{"compound": "La0.875Sc0.125VO4", "space_group": "I41/amd", "system": "random solid solution", "method": "HSE06", "calculated bandgap energy [eV]": 4.48}
{"compound": "monoclinic GaAl2Sb3", "space_group": "Cc", "method": "HSE06", "calculated bandgap energy [eV]": 1.59}
{"compound": "tetragonal URuGa5", "space_group": "P4/mmm", "system": "shear strain of +3.6% between the [110] and [001] directions", "method": "LDA", "remark": "not the ground state", "calculated bandgap energy [eV]": 0.00}
{"compound": "cubic Fr2HoAgBr6", "space_group": "Fm-3m", "method": "HSE06", "remark": "4f levels left out", "calculated bandgap energy [eV]": 4.49}
{"compound": "tetragonal V2CrIr9", "space_group": "P4/mmm", "method": "r2SCAN", "calculated bandgap energy [eV]": 0.00}
{"compound": "monoclinic TaPCl", "space_group": "Cm", "system": "biaxially strained by +2% in the (001) plane", "method": "rev-vdW-DF2", "calculated bandgap energy [eV]": 0.00}
{"compound": "monoclinic ordered Mg0.5Cd0.5GeAs2", "space_group": "C2", "system": "atomic ordering with C2 symmetry", "method": "DD-r2SCANH", "calculated bandgap energy [eV]": 1.01}
{"compound": "monoclinic CuIn2PSe2", "space_group": "Cc", "method": "HSE06", "calculated bandgap energy [eV]": 0.79}
{"compound": "orthorhombic RhIn3", "space_group": "Pnma", "method": "r2SCAN", "calculated bandgap energy [eV]": 0.00}
{"compound": "tetragonal Pd2AgSn", "space_group": "P4/mmm", "system": "with the lattice vectors of Au2AgSn", "method": "HSE06", "calculated bandgap energy [eV]": 0.00}
{"compound": "Cd2Ti3O8", "space_group": "C2/m", "method": "HSE06", "calculated bandgap energy [eV]": 4.12}
{"compound": "tetragonal MnGeAs2 (manganese germanium diarsenide)", "space_group": "I-42d", "system": "at the r2SCAN geometry", "method": "HISS", "calculated bandgap energy [eV]": 1.92}
{"compound": "1T-titanium ditelluride", "space_group": "P-3m1", "method": "HSE06", "calculated bandgap energy [eV]": 0.00, "experimental value": "band gap = 0 eV (metallic, no gap)"}
{"compound": "trigonal Na2CeN2", "space_group": "P-3m1", "method": "HSE06", "calculated bandgap energy [eV]": 2.82}
{"compound": "monoclinic ErYCl3", "space_group": "C2/m", "method": "r2SCAN+rVV10", "remark": "4f levels left out", "calculated bandgap energy [eV]": 0.85}
{"compound": "orthorhombic Sr3Al2N4", "space_group": "Pnna", "system": "start: r²SCAN", "method": "GW (G0W0 from r2SCAN)", "calculated bandgap energy [eV]": 3.42}
{"compound": "Li4Sc3PuSe8", "space_group": "R-3m", "method": "HSE06", "calculated bandgap energy [eV]": 1.55}
{"compound": "UCuP2", "space_group": "I4/mmm", "system": "+4.5% biaxial strain in the (001) plane", "method": "HSE06", "calculated bandgap energy [eV]": 0.00}
{"compound": "orthorhombic Co2Ni3Al3", "space_group": "Amm2", "system": "pressure: 10 GPa", "method": "BEEF-vdW", "calculated bandgap energy [eV]": 0.00}
{"compound": "tetragonal Zr3Si4Se", "space_group": "I-4m2", "method": "r2SCAN", "calculated bandgap energy [eV]": 0.00}
{"compound": "orthorhombic Sr3ScAs3", "space_group": "Pnma", "method": "HSE06", "calculated bandgap energy [eV]": 1.84}
{"compound": "monoclinic Ag4ZrTe3S", "space_group": "Cm", "method": "r2SCAN", "calculated bandgap energy [eV]": 1.67}
{"compound": "monoclinic ordered Sn0.5Si2.5N4", "space_group": "Pm", "method": "HSEsol+SOC", "calculated bandgap energy [eV]": 4.63}
{"compound": "hexagonal CeCuPb", "space_group": "P63/mmc", "method": "r2SCAN", "calculated bandgap energy [eV]": 0.00}